First-principles data

GaCaGeH [#156]
functional: PBEsol
lowest Γ-point phonon frequency excluding acoustic modes (imaginary reported as negative): 149.5 1/cm
mean linear thermal expansivity at 300 K: 15.85 ppm/K
linear thermal expansivity normal to the c-axis at 300 K: 11.46 ppm/K
αc at 300 K: 24.62 ppm/K
thermodynamic Grüneisen parameter γth at 300 K: 1.295
Cp at 300 K: 79.04 J/(mol K)

Li2PtGa [F-43m]
functional: PBEsol
lowest Γ-point phonon frequency excluding acoustic modes (imaginary reported as negative): 154.8 1/cm
mean linear thermal expansivity at 300 K: 15.63 ppm/K
thermodynamic Grüneisen parameter γth at 300 K: 1.602
Cp at 300 K: 89.76 J/(mol K)
third-law entropy at 298.15 K: 113.56 J/(mol K)

MgPb₂S₂Se [#164]
functional: PET-OMAD-S (machine-learned potential)
lowest Γ-point phonon frequency excluding acoustic modes (imaginary reported as negative): 48.09 1/cm
mean linear thermal expansivity at 300 K: 21.12 ppm/K
linear thermal expansivity normal to the c-axis at 300 K: 21.94 ppm/K
αc at 300 K: 19.47 ppm/K
thermodynamic Grüneisen parameter γth at 300 K: 2.157
Cp at 300 K: 149.94 J/(mol K)

ZrNi₂Si₂ [#139]
functional: PBEsol
lowest Γ-point phonon frequency excluding acoustic modes (imaginary reported as negative): 171.6 1/cm
mean linear thermal expansivity at 300 K: 8.509 ppm/K
thermodynamic Grüneisen parameter γth at 300 K: 1.727
Cp at 300 K: 111.60 J/(mol K)
third-law entropy at 298.15 K: 124.25 J/(mol K)

Ni₂LuB₂C [#139]
functional: PBEsol
lowest Γ-point phonon frequency excluding acoustic modes (imaginary reported as negative): 110.8 1/cm
mean linear thermal expansivity at 300 K: 6.902 ppm/K
thermodynamic Grüneisen parameter γth at 300 K: 1.391
Cp at 300 K: 115.08 J/(mol K)
third-law entropy at 298.15 K: 123.78 J/(mol K)

antifluorite Rb₂S
functional: PET-OMAD-S (machine-learned potential)
lowest Γ-point phonon frequency excluding acoustic modes (imaginary reported as negative): 79.76 1/cm
mean linear thermal expansivity at 300 K: 31.21 ppm/K
thermodynamic Grüneisen parameter γth at 300 K: 1.614
Cp at 300 K: 76.59 J/(mol K)
third-law entropy at 298.15 K: 143.40 J/(mol K)
expt.: standard entropy = 32 cal/(mol K) (298 K)

NiCu2Zn [P4/mmm]
functional: PET-OMAD-S (machine-learned potential)
lowest Γ-point phonon frequency excluding acoustic modes (imaginary reported as negative): 167.2 1/cm
mean linear thermal expansivity at 300 K: 14.43 ppm/K
thermodynamic Grüneisen parameter γth at 300 K: 2.011
Cp at 300 K: 96.08 J/(mol K)
third-law entropy at 298.15 K: 123.36 J/(mol K)

NbP [#109]
functional: PET-OMAD-S (machine-learned potential)
lowest Γ-point phonon frequency excluding acoustic modes (imaginary reported as negative): 170.0 1/cm
mean linear thermal expansivity at 300 K: 6.833 ppm/K
thermodynamic Grüneisen parameter γth at 300 K: 1.555
Cp at 300 K: 43.70 J/(mol K)
third-law entropy at 298.15 K: 45.30 J/(mol K)

TlMgLi₂ [#225]
functional: PBEsol
lowest Γ-point phonon frequency excluding acoustic modes (imaginary reported as negative): 133.6 1/cm
mean linear thermal expansivity at 300 K: 35.77 ppm/K
thermodynamic Grüneisen parameter γth at 300 K: 1.605
Cp at 300 K: 95.56 J/(mol K)
third-law entropy at 298.15 K: 132.28 J/(mol K)

AlGaInP₃ [#44]
functional: PBEsol
lowest Γ-point phonon frequency excluding acoustic modes (imaginary reported as negative): 72.44 1/cm
mean high-frequency relative permittivity: 10.05
mean linear thermal expansivity at 300 K: 3.567 ppm/K
thermodynamic Grüneisen parameter γth at 300 K: 0.511
Cp at 300 K: 130.62 J/(mol K)
third-law entropy at 298.15 K: 161.88 J/(mol K)

moissanite-6H (SiC)
functional: PET-OMAD-S (machine-learned potential)
lowest Γ-point phonon frequency excluding acoustic modes (imaginary reported as negative): 137.1 1/cm
mean linear thermal expansivity at 300 K: 2.349 ppm/K
linear thermal expansivity normal to the c-axis at 300 K: 2.211 ppm/K
αc at 300 K: 2.623 ppm/K
thermodynamic Grüneisen parameter γth at 300 K: 0.683
Cp at 300 K: 27.42 J/(mol K)
expt.: linear thermal expansion coefficient = 4.7 10⁻⁶/K (6H), linear thermal expansion coefficient = 4.2 10⁻⁶/K (6H, in the basal plane), linear thermal expansion coefficient = 4.7 10⁻⁶/K (6H, along c), heat capacity = 27 J/(mol K) (6H, 300 K); SiC (phase not stated): Grüneisen parameter = 0.76 (300 K)

hcp Os, at 6 GPa
functional: PBEsol
lowest Γ-point phonon frequency excluding acoustic modes (imaginary reported as negative): 171.9 1/cm
mean linear thermal expansivity at 300 K: 4.352 ppm/K
linear thermal expansivity normal to the c-axis at 300 K: 3.872 ppm/K
αc at 300 K: 5.310 ppm/K
thermodynamic Grüneisen parameter γth at 300 K: 2.087
Cp at 300 K: 24.09 J/(mol K)
expt.: Os (P63/mmc) at ambient pressure: linear thermal expansion coefficient = 5 10⁻⁶/K (at STP), Grüneisen parameter = 2.1 (295 K, Grüneisen's first rule), heat capacity = 24.7 J/(mol K) (298.15 K, evaluated compilation); Os (hcp, P63/mmc) at ambient pressure: linear thermal expansion coefficient = 4.9 10⁻⁶/K (in the basal plane); Os (hexagonal, P63/mmc) at ambient pressure: linear thermal expansion coefficient = 5.9 10⁻⁶/K (powder, along c, 323 K, X-ray diffraction)